First-principles data

## KBi₅S₈ [C2/m], (401̄) facet
DFT (r2SCAN) results
surface energy γ: 0.19 J/m^2

## TiV₃ [Fm3̄m]
DFT (r2SCAN) results
real part ε_1 of the complex permittivity for 633 nm light: 2.0
imaginary dielectric function ε_2(633 nm): 19

## Ba₂Nb₅O₉ [P4/mmm], ε_biax = +1.5% in the (100) plane
hybrid DFT (HSE06) results
atomic volume: 13.5 A^3/atom
expt.: unstrained Ba2Nb5O9 (P4/mmm): volume = 13.29 Å³/atom (diffraction)

## Y₂RhSb [P2₁/m]
DFT (r2SCAN) results
K_0: 83 GPa

## Zr₄FeGa [P4/mcc]
DFT (r2SCAN) results
E_f: -0.26 eV atom⁻¹

## SrSnSeO6 [P312]
PET-OMat-S (machine-learned potential) results
lowest optical phonon frequency at Γ (imaginary shown as negative): 119.9 cm^-1

## Ba₂ZnNAs [P2₁/m]
r2SCAN+D3(BJ)-ATM+SOC results
effective mass of electrons: 0.73 m_0

## Zn₄SeTe₃ [Cmmm]
DFT (r2SCAN) results
atomic volume: 22.4 A^3/atom

## Ni(001) on top of FeSi-type CoSi(110)
r2SCAN+rVV10 results
remark: this method failed its lab check
work of separation W_sep: 4.28 J/m^2
work of adhesion (lesser of the work of separation and twice the metal surface energy): 4.28 J/m^2
θ_c: 62 °

## Ca₃Ag₃Au₂ [P6̄2m]
DFT (r2SCAN) results
lightness in the CIE L*a*b* color space: 86
a* (CIELAB colour): -1
CIE 1976 b* coordinate: 7
C*: 7

## Li₂MgGeS₄ [Pmn2₁]
DFT (r2SCAN) results
energy above the convex hull: 0.0 meV per atom
energy of cohesion: 3.77 eV atom⁻¹
mass density: 2.39 g/cm³

## orthorhombic Si₂N₂O(100)/rhombohedral MoS₂(0001) junction
r2SCAN+rVV10 results
minimum atom–atom distance between film and substrate: 2.74 angstrom

## InAl₅As₄Sb₂ [P3m1]
DFT (r2SCAN) results
atomic volume: 25.8 A^3/atom

## Fe3Ge [Pm-3m], (221) surface
DFT (r2SCAN) results
surface energy γ: 1.97 J/m^2

## Y₄O [Pm3̄m]
DFT (r2SCAN) results
Y 4d PDOS per atom integrated over occupied states: 2.0
DOS-weighted average of E − E_F over occupied Y 4d states: -1.11 eV
O 2p PDOS per atom integrated over occupied states: 4.9
DOS-weighted average of E − E_F over occupied O 2p states: -5.36 eV

## (H₃O)Ga(H₅O₂)F₅·2H₂O [Pc]
r2SCAN+rVV10 shifted to the HSE06 gap results
zero-frequency electronic refractive index: 1.41
high-frequency relative permittivity: 2.00
RI at 589 nm: 1.42
Δn(λ → ∞): 0.026
optical anisotropy Δn (589 nm): 0.026
Abbe number (ν_d): 100

## 1T-vanadium ditelluride, ε_biax = -4.5% in the (0001) plane
DFT-LDA results
calculated band gap: 0.00 eV

## L12 TiIr₃
DFT (PBEsol) results
lattice parameter a: 3.834 angstrom
mass density: 18.39 g/cm³
mean nearest-neighbour distance: 2.711 angstrom
average distance from Ir to its 12 nearest neighbors: 2.711 angstrom
expt.: a = 3.85 Å (AuCu3 type)

## Zn₂SeS [I4̄2d], shells: S 3p Se 4p Zn 3d
PBEsol-1/2 on S 3p, Se 4p and Zn 3d results
excess of the least direct gap over the band gap in PBEsol-1/2 on S 3p, Se 4p and Zn 3d: 0.00 eV

## B₄N₂PAs [P3m1], applied [112̄0]–[0001] shear of +0.75%
PET-MAD-S 1.6 (machine-learned potential) results
lowest optical phonon frequency at Γ (imaginary shown as negative): 138.8 cm^-1

## Tl₃Ca₂OsO₆ [C2/m]
DFT (r2SCAN) results
calculated band gap: 0.34 eV

## Cu8O7 [I-4m2]
DFT (r2SCAN) results
lattice parameter a: 5.759 angstrom
lattice constant c: 10.12 angstrom

## C₂H₈N₆NiS₂ [P2₁/c]
r2SCAN+rVV10 results
nickel electric field gradient (V_zz): -15.9 ×10²¹ V/m²
η of the EFG at Ni: 0.42
absolute value of the nuclear quadrupole coupling constant of nickel: 62.4 MHz
highest NQR transition frequency for Ni: 32.1 MHz
carbon electric field gradient (V_zz): 2.29 ×10²¹ V/m²
η of the EFG at C: 0.63

## monoclinic ZrO2 [P21/c], Sr on Zr's site next to interstitial F
hybrid DFT (HSE06) results
remark: Sr_Zr–F_i can rearrange into a lower defect
total magnetic moment in charge state -3: 0 μ_B